First-principles data

r²SCAN predicts that SnB4S7 (Pmn21) has a Cv(50 K) of 31 J/(mol K), a Cv(100 K) of 86 J/(mol K), a Cv(200 K) of 172 J/(mol K), a Cv(298 K) of 221 J/(mol K), a Cv(600 K) of 274 J/(mol K) and a Cv(1000 K) of 289 J/(mol K). r²SCAN predicts that CoVS2 (Pnma) has a hull distance of 172 meV per atom, a cohesion energy of 4.59 eV per atom, a N(EF) of 0.38 per eV per atom, a bare electronic specific heat coefficient γ of 3.64 mJ/(mol K²) and a ρ of 4.70 g/cc. PET-OMAD-S (machine-learned potential) gives magnesium monosulfide (MgS) (Pmmn) a minimum optical phonon frequency ω_min at the Γ point (imaginary modes negative) of 57.12 cm^-1, a linear CTE α_avg (300 K) of 3.975 ppm/K, a mean Gruneisen parameter ⟨γ⟩ (300 K) of 0.304, a constant-pressure heat capacity at room temperature of 44.08 J/(mol K) and a S(298.15 K) of 54.24 J/(mol K). In experiments on MgS (Fm-3m), the heat capacity is 45.6 J/(mol K) (298.15 K, evaluated compilation) and the standard entropy is 50.33 J/(mol K) (298.15 K). In experiments on MgS (cubic, Fm-3m), the linear thermal expansion coefficient is 14.6 10⁻⁶/K. r2SCAN+rVV10 gives amorphous 56ZnO–30SiO2–14SnO2 (mol%) (remark: a learned potential made the glass) a vibrational entropy at room temperature of 2.36 k_B per atom and a zero-point energy per atom of 76.4 meV per atom. r²SCAN predicts that MgV2O6 (Amm2) has an entropy of lattice vibrations at 50 K of 17.1 J/(mol K), an entropy of lattice vibrations at 100 K of 47.7 J/(mol K), an entropy of lattice vibrations at 200 K of 111.6 J/(mol K), an entropy of lattice vibrations at 298 K of 167.4 J/(mol K), an entropy of lattice vibrations at 600 K of 295.2 J/(mol K) and an entropy of lattice vibrations at 1000 K of 402.3 J/(mol K). Experiment gives MgV2O6 (C2/m) a standard entropy of 160.6 J/(mol K) (298 K). PBEsol+DMFT predicts that CaTaNbRu3 (I4/mmm) has a Sommerfeld parameter γ of 4.974 mJ/(mol K²). PBEsol+DMFT predicts that Pt7Pd2 (P-62m) has a Sommerfeld parameter γ of 41.823 mJ/(mol K²). r²SCAN gives YMn12C6 (R-3m) a hull distance of 158 meV per atom, a cohesion energy of 4.64 eV per atom, a N(EF) of 0.39 per eV per atom, a bare electronic specific heat coefficient γ of 17.5 mJ/(mol K²) and a ρ of 7.03 g/cc. r²SCAN gives CrCuAu6 (P4/mmm) a hull distance of 29 meV per atom, a cohesion energy of 3.53 eV per atom, a N(EF) of 0.28 per eV per atom, a bare electronic specific heat coefficient γ of 5.28 mJ/(mol K²), a ρ of 16.24 g/cc and an E_form (SOC) of -0.049 eV per atom. r²SCAN gives CrNi3Rh12 (P4/mmm) a hull distance of 13 meV per atom, a cohesion energy of 5.20 eV per atom, a N(EF) of 0.92 per eV per atom, a bare electronic specific heat coefficient γ of 34.7 mJ/(mol K²) and a ρ of 11.47 g/cc. PBEsol+DMFT gives an atomically thin sheet of TiBi (P4/nmm) (2-layer-thick film) a Sommerfeld parameter γ of 3.896 mJ/(mol K²). PBEsol+DMFT gives HfV2InC (P4/mmm) a Sommerfeld parameter γ of 14.770 mJ/(mol K²). r²SCAN gives Y2ScP3 (I4/mmm) a hull distance of 38 meV per atom, a cohesion energy of 5.51 eV per atom, a N(EF) of 0.08 per eV per atom, a bare electronic specific heat coefficient γ of 1.20 mJ/(mol K²) and a ρ of 4.03 g/cc. PBEsol+DMFT predicts that a (11-20)-oriented VPdS2 surface (P-6m2) (d_slab = 9.2 Å) has a Sommerfeld parameter γ of 6.936 mJ/(mol K²). r²SCAN gives K2IrTa3O12 (R-3m) a hull distance of 85 meV per atom, a cohesion energy of 6.03 eV per atom, a N(EF) of 0.29 per eV per atom, a bare electronic specific heat coefficient γ of 12.4 mJ/(mol K²), a ρ of 5.98 g/cc and an E_form (SOC) of -2.322 eV per atom. r²SCAN gives NdPtSn (P-62m) (remark: 4f levels left out) a hull distance of 0.0 meV per atom, a N(EF) of 0.29 per eV per atom, a bare electronic specific heat coefficient γ of 2.04 mJ/(mol K²), a ρ of 11.03 g/cc and an E_form (SOC) of -1.125 eV per atom.